Calculated properties

Formula  Symmetry  Case  Theory  Result  experimental value
Ce₂WN₄  I4/mmm, #139  -  r²SCAN  Ce spin moment magnitude (with SOC) 0.57 Bohr magnetons  -
monoclinic Cu2GeS3  Cc  on the r2SCAN structure  PBEsol-1/2  calculated electronic band gap 0.8 eV  band gap = 1.59 eV (exciton photoluminescence)
YRhZn  Pnma  -  r²SCAN  atomic volume 19 Å³/atom  -
TaW14Mo  Cmmm  -  r²SCAN  interband ε_2 at 3 eV 20; interband ε_2 at 5 eV 21  -
rock-salt scandium monophosphide  Fm3̄m, #225  -  PET-OMAD-S (machine-learned potential)  v_L (polycrystal) 7.162 km s⁻¹; polycrystalline transverse sound velocity 4.150 km s⁻¹; Debye temperature (elastic) 522.7 K  -
Y₆CuBi₂  P6̄2m, #189  -  r2SCAN+rVV10  ρ × λ (worst axis) 64.1 ×10⁻¹⁶ Ω m²; spin polarization of the current 69 %  -
Ti₆Ga₂O  Fm3̄m, #225  -  MS1  heat of formation -0.9 eV/atom  -
Rb₂Cd₂Te₂S  C2/m, #12  -  r2SCAN + SOC  energy separation between the VBM and the split-off band 0.52 eV; valence-band spin splitting Δ_v 0.00 meV; spin-splitting coefficient α_VB 0.00 eV Å; CB spin splitting 0.00 meV; conduction-band spin-splitting coefficient α 0.00 eV Å  -
kermesite (antimony oxysulfide)  P1̄, #2  p-type conduction  r2SCAN + SOC  maximum S²σ/τ at 300 K 6.0 ×10¹⁰ W/(m K² s); maximum S²σ/τ at 600 K 10 ×10¹⁰ W/(m K² s); maximum S²σ/τ at 900 K 13 ×10¹⁰ W/(m K² s)  -
trigonal HfTe₂(0001)/hexagonal La(0001) junction  -  -  r2SCAN+rVV10  work of separation 1.61 J/m²; shortest nearest-neighbor distance across the interface 3.18 Å; work function difference (HfTe₂ minus La) 1.46 eV  -
Ti₂MoTc₃  P4/mmm, #123  -  r²SCAN  ħω_p (intraband, unscreened) 5.58 eV; minimum unscreened plasma energy over polarizations 5.13 eV; lowest-energy plasmon 11.05 eV; plasmonic figure of merit −ε′/ε″ at 633 nm 0.07; solar absorptance of an opaque sample 37 %; light transmittance τ_v of a 10 nm layer 15 %  -
(011̄) K₂Cu₃(SeO₃)₄ surface  P1̄, #2  outermost layer O, subsurface Se  r²SCAN  average surface stress (f_xx + f_yy)/2 (positive in tension) 0.7 N/m  -